## Sr$_8$CrRh$_3$O$_{16}$ (No. 121)
r2SCAN meta-GGA results
crystallographic density D$_x$: 5.81 g/cm3

## LaSe$_2$Br$_2$ (No. 2)
r²SCAN with spin–orbit coupling results
valence-band spin splitting: 0.00 meV
linear-in-k valence-band spin-splitting parameter: 0.00 eV Å
conduction-band spin splitting: 0.00 meV
CB spin-splitting coefficient α: 0.00 eV Å

## Ir$_2$CuZn$_5$ (No. 139)
r2SCAN meta-GGA results
heat of formation: -0.2 eV atom⁻¹

## RbNi$_4$(PO$_4$)$_3$ (No. 58)
r²SCAN+U shifted to the HSE06 gap results
refractive index in the long-wavelength limit: 1.71
optical dielectric constant: 2.93
refractive index at 589 nm: 1.73
birefringence Δn at long wavelengths: 0.016
birefringence (λ = 589 nm): 0.017
Abbe number V$_d$: 50

## Cd$_2$Zn$_2$TeSe$_3$(30$\bar{1}$) surface (No. 5), terminated by Cd$_2$Zn$_2$TeSe$_3$ over Cd$_2$Zn$_2$TeSe$_3$
r²SCAN+rVV10 results
outward relaxation of surface Se atoms relative to the slab center: 0.14 Å
outward relaxation of surface Cd atoms relative to the slab center: -0.50 Å
outward relaxation of surface Zn atoms relative to the slab center: -0.53 Å
outward relaxation of surface Te atoms relative to the slab center: 0.33 Å

## MnFe(PO$_4$)$_2$ (No. 31), for T = 600 K
r²SCAN+U results
frequency ω at which the normalized cumulative κ$_L$ of 100 nm grains reaches 50%: 77 1/cm
frequency ω at which the normalized cumulative κ$_L$ of 100 nm grains reaches 90%: 272 1/cm

## CuAuInAlTe$_4$ (No. 82)
r2SCAN meta-GGA results
aggregate shear-wave velocity V$_S$: 1.820 km s⁻¹
Debye temperature (elastic): 195.1 K

## Sr$_3$CoO$_5$ (No. 140)
r²SCAN+U results
antiferromagnetic ordering temperature: 29 K
mean-field critical temperature: 41 K
T$_{CW}$: 13 K
magnon bandwidth: 6.7 meV
spin-wave velocity along the fastest direction: 1.2 km s⁻¹

## Pd$_2$O$_3$ (No. 12)
r2SCAN meta-GGA results
ρλ figure of merit along the worst transport axis: 176 ×10⁻¹⁶ Ω m²

## Be2SiON2 (I-4m2)
r2SCAN meta-GGA results
bulk modulus K: 236 GPa

## LaMgMnGe2 (I-4m2)
r2SCAN meta-GGA results
R at λ = 450 nm: 47 %
R at λ = 550 nm: 49 %
R at λ = 633 nm: 50 %
R at λ = 650 nm: 49 %

## CsBa$_2$Cr$_2$F$_{11}$(101) surface (No. 139), terminated by a half-occupied layer of Cs over 2 F
r²SCAN+U results
m$_{loc}$ of the uppermost Cr sites: 2.37 μ_B

## rutile GeO$_2$(210) surface (No. 136), terminated by O over Ge, from the bulk band edges
HSE06 hybrid DFT results
surface electron affinity: 5.4 eV

## SrGeO$_3$ (No. 14)
G0W0@r²SCAN results
calculated G₀W₀ quasiparticle band gap: 6.19 eV
lab value: SrGeO3 (cubic perovskite, Pm-3m): band gap 2.7 eV

## BaCa$_2$La (No. 123)
HSE06 hybrid DFT results
DOS near E$_F$ (about ±0.2 eV): 0.916 states/eV per atom
average v$_F$: 2.434 10⁵ m/s

## V$_4$ZnGeC$_2$ (No. 187)
r2SCAN meta-GGA results
volume-normalised absorption cross-section of a small spherical particle in water over 400–700 nm: 15 μm²/μm³
volume-normalised absorption cross-section of a small spherical particle in water over 700–1350 nm: 5.4 μm²/μm³

## C4H14O6P2Sn (P21/c), electrons
r²SCAN with spin–orbit coupling results
thermopower S with 1e+18 carriers/cm³ at 600 K: -706 μV K⁻¹
thermopower S with 1e+19 carriers/cm³ at 600 K: -508 μV K⁻¹
thermopower S with 1e+20 carriers/cm³ at 600 K: -311 μV K⁻¹
thermopower S with 1e+21 carriers/cm³ at 600 K: -125 μV K⁻¹

## BaAs$_2$P (No. 12), conduction electrons
r²SCAN with spin–orbit coupling results
remark: The undoped crystal's own electrons and holes change the coefficient by 10 μV/K or more up to 10¹⁸ per cm³ at 600 K and up to 10¹⁹ at 900 K, and the second set's often at heavier doping and lower temperature too. Those values hang on the gap, and on giving electrons and holes the same relaxation time. r2SCAN usually makes a gap too narrow. HSE06 gives these bands a gap of 0.91 eV
maximum power factor per unit relaxation time (PF/τ) at room temperature: 6.8 ×10¹⁰ W/(m K² s)
maximum power factor per unit relaxation time (PF/τ) at 600 K: 21 ×10¹⁰ W/(m K² s)
maximum power factor per unit relaxation time (PF/τ) at 900 K: 41 ×10¹⁰ W/(m K² s)

## LaAg$_2$In$_2$ (No. 139)
r2SCAN meta-GGA results
crystallographic density D$_x$: 7.85 g/cm3

## SrScCuSSe$_2$ (No. 63)
r2SCAN meta-GGA results
heat of formation: -1.8 eV atom⁻¹

## PdAuZn$_2$ (No. 225)
r2SCAN meta-GGA results
number of 4d electrons per palladium atom in filled states: 9.6
centre of gravity of the occupied Pd 4d states with respect to the Fermi energy: -3.13 eV
number of 5d electrons per gold atom in filled states: 9.8
centre of gravity of the occupied Au 5d states with respect to the Fermi energy: -5.27 eV
number of 3d electrons per zinc atom in filled states: 10
centre of gravity of the occupied Zn 3d states with respect to the Fermi energy: -7.70 eV

## SbNiF$_6$ (No. 148)
TM results
atomic volume: 13 Å3/atom

## CaTi$_{0.75}$Ge$_{0.25}$O$_3$/SrSn$_{0.5}$Ti$_{0.5}$O$_3$ heterostructure, coherently strained to (001)-oriented SrTiO$_3$
a dielectric-dependent hybrid with spin–orbit coupling results
remark: this method failed a lab check: barrier for electrons
E$_c$(SrSn$_{0.5}$Ti$_{0.5}$O$_3$) - E$_c$(CaTi$_{0.75}$Ge$_{0.25}$O$_3$): 0.922 eV

## LaHfCo (P4/nmm)
r2SCAN meta-GGA results
reflectance dip wavelength: 510 nm
R$_{min}$ at the reflectivity dip: 50 %

## Ag$_2$Mn$_2$AlS$_6$ (No. 12)
r2SCAN meta-GGA results
density of states at the Fermi level: 0.19 per eV per atom

## SrCu$_2$S$_2$ (No. 139)
r2SCAN meta-GGA results
hole effective mass (harmonic mean over directions): 1.507 m_0

## BaCuSi2P3 (P21/m), Ge on P's site, site 4f at 0.38 0.55 0.25, in the growth that favours it most
r²SCAN with HSE06 band edges results
remark: further charges may be stable
E$_f$(q = 0, E$_F$ = E$_{VBM}$): 1.25 eV
E$_f$(q = -1, E$_F$ = E$_{VBM}$): 1.75 eV

## RbPbIO$_6$(10$\bar{1}$0) surface (No. 182), terminated by Pb (out of PbI) over 2 O, 2 O, I (out of PbI) and 2 O
r2SCAN meta-GGA results
work function: 6.2 eV

## C$_{13}$H$_9$NSe (No. 19), at 4 GPa
r²SCAN+D3(BJ) results
longest C–neighbour distance in the first coordination sphere: 1.440 Å
relative volume variation: -16.61 %

## FeV$_2$O$_6$ (No. 12)
r²SCAN+U results
hole mass along the b-axis: 10 m_0

## YNpGe2O8 (I-4m2)
r2SCAN meta-GGA results
calculated band gap: 0.7 eV

## LaAgTl$_2$ (No. 139)
r2SCAN meta-GGA results
atomic volume: 27 Å3/atom